Computed values

LuRhF7 (P21) by r2SCAN => volume 13.6 Å³ per atom
Sc2RuCo3 (R-3m) by PBEsol => volume 13.6 Å³ per atom
monoclinic ordered HgTe0.375Se0.625 (Cm) by rVV10 => volume 31.5 Å³ per atom
orthorhombic KTlAu2I4 (I222) by HSE06 => volume 41.9 Å³ per atom
hexagonal CoNiCu2 (P-6m2) by EAM (force field) => volume 11.5 Å³ per atom
tetragonal BaMn2V2O8 (I41/acd) by r2SCAN+U => volume 13.2 Å³ per atom [experiment: volume = 13.03 Å³/atom (diffraction)]
monoclinic RhAg2Cu2Al5 (Cm) by r2SCAN+rVV10 => volume 15.2 Å³ per atom
orthorhombic SrMg2O3 (Cmc21) by HSE06 => volume 14.3 Å³ per atom
tetragonal ordered Zr0.5Ti0.5AgGe2 (P4mm) by r2SCAN => volume 17.3 Å³ per atom
tetragonal ordered Zn2S0.5Se0.5Po (I-42m) by HSE06 => volume 26.4 Å³ per atom
orthorhombic HgZn2SeTe2 (Imm2) by HSE06 => volume 29.0 Å³ per atom
BeZnSi2P4 (I-4) by BLYP => volume 18.9 Å³ per atom
orthorhombic ordered PbSe0.6Te0.4 (Immm), at 2 GPa by LDA => volume 28.1 Å³ per atom
trigonal In4Al2N5P (P3m1) by rev-vdW-DF2 => volume 15.3 Å³ per atom
tetragonal InNbO3 (P4mm) by r2SCAN+rVV10 => volume 14.6 Å³ per atom
tetragonal Pr6Fe13Au (I4/mcm) by r2SCAN => volume 19.1 Å³ per atom
IrNi5 (Cmmm) by PET-OMat-S (machine-learned potential) => volume 11.5 Å³ per atom
monoclinic ordered TaNb2Ga0.5Al1.5 (P21) by r2SCAN+rVV10 => volume 16.6 Å³ per atom
orthorhombic LuPt (Pnma) by r2SCAN => volume 20.7 Å³ per atom
tetragonal ordered Ga0.6Al0.4As0.4Sb0.6 (I-4m2) by HSE06 => volume 26.5 Å³ per atom
monoclinic SrCr2O6 (C2/m) by r2SCAN+U => volume 12.7 Å³ per atom
tetragonal BaYPt2 (P4/mmm) by r2SCAN => volume 24.4 Å³ per atom
Ba12HfO8(O2)6 (I4/mmm) by r2SCAN => volume 18.2 Å³ per atom
rhombohedral ordered In0.2Ga0.8As0.6Sb0.4 (R3m) by SevenNet-l3i5 (machine-learned potential) => volume 27.1 Å³ per atom